Calculated properties

Calculations on MgNd2TiO6 (P21/c) with SevenNet-0+D3(BJ) (machine-learned potential) yield an isotropic shear modulus μ (Hill approximation) of 77.62 GPa, a modulus of elasticity (Hill average) of 199.8 GPa, a Poisson's ratio from the Hill-averaged bulk and shear moduli of 0.287, a longitudinal sound speed in the polycrystalline material of 6.396 km s⁻¹, a transverse acoustic velocity vT in polycrystalline form of 3.497 km s⁻¹ and a Debye temperature (elastic) of 507.9 K.
Calculations on tetragonal Nb₅Co₂ (#139) with MACE-MPA-0 (machine-learned potential) yield an isotropic shear modulus μ (Hill approximation) of 50.16 GPa, a modulus of elasticity (Hill average) of 139.1 GPa, a C11 of 284.9 GPa, a C12 of 169.7 GPa, a C13 of 150.1 GPa and a C33 of 326.0 GPa.
With SevenNet-0 (machine-learned potential), we obtain for hexagonal LaCuO₂ (#194) an isotropic shear modulus μ (Hill approximation) of 23.76 GPa, a modulus of elasticity (Hill average) of 65.91 GPa, a C11 of 139.3 GPa, a C12 of 67.42 GPa, a C13 of 71.19 GPa and a C33 of 182.2 GPa.
Calculations on CaIr2SiGe (P4/nmm) with MACE-MPA-0 (machine-learned potential) yield an isotropic shear modulus μ (Hill approximation) of 42.63 GPa, a modulus of elasticity (Hill average) of 116.3 GPa, a C11 of 199.3 GPa, a C12 of 95.28 GPa, a C13 of 123.2 GPa and a C33 of 202.3 GPa.
Calculations on MgSiF6 (Fm-3m) with PET-MAD-S 1.6 (machine-learned potential) yield an isotropic shear modulus μ (Hill approximation) of 48.08 GPa, a modulus of elasticity (Hill average) of 122.8 GPa, a C11 of 220.8 GPa, a C12 of 26.86 GPa, a C44 of 28.81 GPa and a Poisson's ratio from the Hill-averaged bulk and shear moduli of 0.277.
Calculations on tetragonal Ca₄HgO₅ (#87) with DFT (PBEsol) yield an isotropic shear modulus μ (Hill approximation) of 60.25 GPa, a modulus of elasticity (Hill average) of 154.2 GPa, a C11 of 188.5 GPa, a C12 of 85.62 GPa and a C13 of 72.81 GPa.
Calculations on trigonal CsK₂Br₃ (#164) with SevenNet-l3i5 (machine-learned potential) yield an isotropic shear modulus μ (Hill approximation) of 5.60 GPa, a modulus of elasticity (Hill average) of 14.55 GPa, a C11 of 18.70 GPa, a C12 of 6.98 GPa, a C13 of 9.88 GPa and a C33 of 17.74 GPa.
With PET-OMAD-S (machine-learned potential), we obtain for tetragonal Zr₆Ru₂LiZn₃ (#107) an isotropic shear modulus μ (Hill approximation) of 41.79 GPa, a modulus of elasticity (Hill average) of 111.9 GPa, a highest phonon frequency at q = 0 for the cell used in the calculation of 396.8 cm^-1, a mixing energy relative to Zr₃RuZn₂ and Zr₃RuLi₂ in the P4/mmm structure of -18.69 meV/atom, a Poisson's ratio from the Hill-averaged bulk and shear moduli of 0.339 and a longitudinal sound speed in the polycrystalline material of 4.776 km s⁻¹.
With DFT (PBEsol), we obtain for monoclinic SiSe₂ (silicon(IV) selenide) (#9) an isotropic shear modulus μ (Hill approximation) of 13.90 GPa, a modulus of elasticity (Hill average) of 33.79 GPa, a Poisson's ratio from the Hill-averaged bulk and shear moduli of 0.216, a longitudinal sound speed in the polycrystalline material of 3.164 km s⁻¹ and a transverse acoustic velocity vT in polycrystalline form of 1.905 km s⁻¹.
Calculations on rhombohedral Sr₂AuP (#160) with DFT (PBEsol) yield an isotropic shear modulus μ (Hill approximation) of 16.74 GPa, a modulus of elasticity (Hill average) of 43.22 GPa, a C11 of 58.56 GPa, a C12 of 25.76 GPa and a C13 of 22.40 GPa.
Calculations on marcasite-type RuSb2 (Pnnm) with r2SCAN meta-GGA yield an isotropic shear modulus μ (Hill approximation) of 88.41 GPa, a modulus of elasticity (Hill average) of 215.2 GPa, a Poisson's ratio from the Hill-averaged bulk and shear moduli of 0.217, a longitudinal sound speed in the polycrystalline material of 5.250 km s⁻¹, a transverse acoustic velocity vT in polycrystalline form of 3.156 km s⁻¹ and a Debye temperature (elastic) of 373.8 K. In the lab, it shows a Debye temperature of 359 K (single crystal, calorimetric, specific heat).
With MACE-MPA-0 (machine-learned potential), we obtain for tetragonal La₄Pt₃O₈ (#139) an isotropic shear modulus μ (Hill approximation) of 23.06 GPa, a modulus of elasticity (Hill average) of 65.09 GPa, a C11 of 253.8 GPa, a C12 of 146.5 GPa, a C13 of 64.03 GPa and a C33 of 139.2 GPa.
Calculations on rhombohedral Y₅B (#166) with MACE-MPA-0 (machine-learned potential) yield an isotropic shear modulus μ (Hill approximation) of 19.75 GPa, a modulus of elasticity (Hill average) of 50.90 GPa, a C11 of 70.81 GPa, a C12 of 29.19 GPa, a C13 of 24.25 GPa and a C33 of 64.78 GPa.
With rVV10, we obtain for monoclinic PbMnBr₂I₂ (#12) an isotropic shear modulus μ (Hill approximation) of 9.16 GPa, a modulus of elasticity (Hill average) of 23.80 GPa, a maximum local spin moment of 4.486 Bohr magnetons and a Poisson's ratio from the Hill-averaged bulk and shear moduli of 0.299.
Calculations on rhombohedral Au₂InSn (#160) with PET-OMAD-S (machine-learned potential) yield an isotropic shear modulus μ (Hill approximation) of 5.03 GPa, a modulus of elasticity (Hill average) of 14.76 GPa, a C11 of 84.08 GPa, a C12 of 79.14 GPa, a C13 of 72.27 GPa and a C33 of 84.79 GPa.
With PET-OMat-S (machine-learned potential), we obtain for monoclinic CaAg₂GeS₃Se (#4) an isotropic shear modulus μ (Hill approximation) of 13.60 GPa, a modulus of elasticity (Hill average) of 35.86 GPa, a Poisson's ratio from the Hill-averaged bulk and shear moduli of 0.318, a longitudinal sound speed in the polycrystalline material of 3.466 km s⁻¹, a transverse acoustic velocity vT in polycrystalline form of 1.789 km s⁻¹ and a Debye temperature (elastic) of 205.1 K.
Calculations on Fr2AsOClF4 (I4mm) with DFT (PBEsol) yield an isotropic shear modulus μ (Hill approximation) of 5.37 GPa, a modulus of elasticity (Hill average) of 14.10 GPa, a C11 of 32.35 GPa, a C12 of 9.68 GPa, a C13 of 7.27 GPa and a C33 of 12.35 GPa.
With PET-OMat-S (machine-learned potential), we obtain for Ti2WMoC4 (C2/m) an isotropic shear modulus μ (Hill approximation) of 186.6 GPa, a modulus of elasticity (Hill average) of 462.0 GPa, a Poisson's ratio from the Hill-averaged bulk and shear moduli of 0.238, a longitudinal sound speed in the polycrystalline material of 7.970 km s⁻¹, a transverse acoustic velocity vT in polycrystalline form of 4.673 km s⁻¹ and a Debye temperature (elastic) of 709.2 K.
Calculations on trigonal RbKCu₂Se₂ (#164) with DFT (PBEsol) yield an isotropic shear modulus μ (Hill approximation) of 24.36 GPa, a modulus of elasticity (Hill average) of 60.67 GPa, a C11 of 103.4 GPa, a C12 of 39.17 GPa and a C13 of 14.40 GPa.
Calculations on tetragonal NaInS₂ (#122) with PET-OMAD-S (machine-learned potential) yield an isotropic shear modulus μ (Hill approximation) of 7.55 GPa, a modulus of elasticity (Hill average) of 20.75 GPa, a C11 of 55.18 GPa, a C12 of 28.00 GPa, a C13 of 28.81 GPa and a C33 of 23.86 GPa.
Calculations on monoclinic Cs₄CdZnSn₂ (#12) with MACE-MPA-0 (machine-learned potential) (remark: doubtful: it relaxed to a cell whose proportions differ from the given one's by over 8%) yield an isotropic shear modulus μ (Hill approximation) of 5.73 GPa, a modulus of elasticity (Hill average) of 14.92 GPa, a Poisson's ratio from the Hill-averaged bulk and shear moduli of 0.302, a longitudinal sound speed in the polycrystalline material of 2.158 km s⁻¹, a transverse acoustic velocity vT in polycrystalline form of 1.149 km s⁻¹ and a Debye temperature (elastic) of 107.2 K.
Calculations on orthorhombic Mg₂AgAuO₄ (#65) with SevenNet-0 (machine-learned potential) yield an isotropic shear modulus μ (Hill approximation) of 34.35 GPa, a modulus of elasticity (Hill average) of 92.58 GPa, a highest phonon frequency at q = 0 for the cell used in the calculation of 575.6 cm^-1, a mixing energy relative to MgAgO₂ and MgAuO₂ in the Cmmm structure of 19.97 meV/atom, a Poisson's ratio from the Hill-averaged bulk and shear moduli of 0.348 and a longitudinal sound speed in the polycrystalline material of 4.603 km s⁻¹.
With MACE-MPA-0 (machine-learned potential), we obtain for monoclinic Pb₃Sn₂ZnTe₆ (#12) an isotropic shear modulus μ (Hill approximation) of 16.54 GPa, a modulus of elasticity (Hill average) of 41.33 GPa, a Poisson's ratio from the Hill-averaged bulk and shear moduli of 0.250, a longitudinal sound speed in the polycrystalline material of 2.637 km s⁻¹, a transverse acoustic velocity vT in polycrystalline form of 1.523 km s⁻¹ and a Debye temperature (elastic) of 157.2 K.
With PET-MAD-S 1.6 (machine-learned potential), we obtain for tetragonal Ti₃WIn₂ (#123) an isotropic shear modulus μ (Hill approximation) of 46.22 GPa, a modulus of elasticity (Hill average) of 121.1 GPa, a C11 of 157.6 GPa, a C12 of 89.80 GPa, a C13 of 83.25 GPa and a C33 of 133.8 GPa.
With PET-OMat-S (machine-learned potential), we obtain for rhombohedral GaAl₃BAs₅ (#160) an isotropic shear modulus μ (Hill approximation) of 42.27 GPa, a modulus of elasticity (Hill average) of 105.8 GPa, a C11 of 127.6 GPa, a C12 of 42.87 GPa, a C13 of 35.46 GPa and a C33 of 156.9 GPa.
With SevenNet-0+D3(BJ) (machine-learned potential), we obtain for monoclinic BaHfSb₂O₈ (#12) an isotropic shear modulus μ (Hill approximation) of 24.59 GPa, a modulus of elasticity (Hill average) of 60.97 GPa, a Poisson's ratio from the Hill-averaged bulk and shear moduli of 0.240, a longitudinal sound speed in the polycrystalline material of 3.582 km s⁻¹, a transverse acoustic velocity vT in polycrystalline form of 2.096 km s⁻¹ and a Debye temperature (elastic) of 269.1 K.
With MACE-MPA-0 (machine-learned potential), we obtain for rhombohedral MgZn₄S₃Se₂ (#160) an isotropic shear modulus μ (Hill approximation) of 26.44 GPa, a modulus of elasticity (Hill average) of 69.30 GPa, a C11 of 103.7 GPa, a C12 of 43.06 GPa, a C13 of 35.27 GPa and a C33 of 113.4 GPa.
With MACE-MPA-0 (machine-learned potential), we obtain for rhombohedral SrNiCu₂ (#166) an isotropic shear modulus μ (Hill approximation) of 27.86 GPa, a modulus of elasticity (Hill average) of 71.49 GPa, a C11 of 138.1 GPa, a C12 of 55.41 GPa, a C13 of 11.83 GPa and a C33 of 87.72 GPa.
With PET-OMat-S (machine-learned potential), we obtain for trigonal CoAgCu₂Al₆ (#156) an isotropic shear modulus μ (Hill approximation) of 57.12 GPa, a modulus of elasticity (Hill average) of 145.5 GPa, a C11 of 180.0 GPa, a C12 of 81.49 GPa, a C13 of 52.02 GPa and a C33 of 233.5 GPa.
With PET-OMat-S (machine-learned potential), we obtain for FePd2Co2Pt4 (Cm) an isotropic shear modulus μ (Hill approximation) of 76.24 GPa, a modulus of elasticity (Hill average) of 194.6 GPa, a Poisson's ratio from the Hill-averaged bulk and shear moduli of 0.276, a longitudinal sound speed in the polycrystalline material of 4.040 km s⁻¹, a transverse acoustic velocity vT in polycrystalline form of 2.248 km s⁻¹ and a Debye temperature (elastic) of 307.3 K.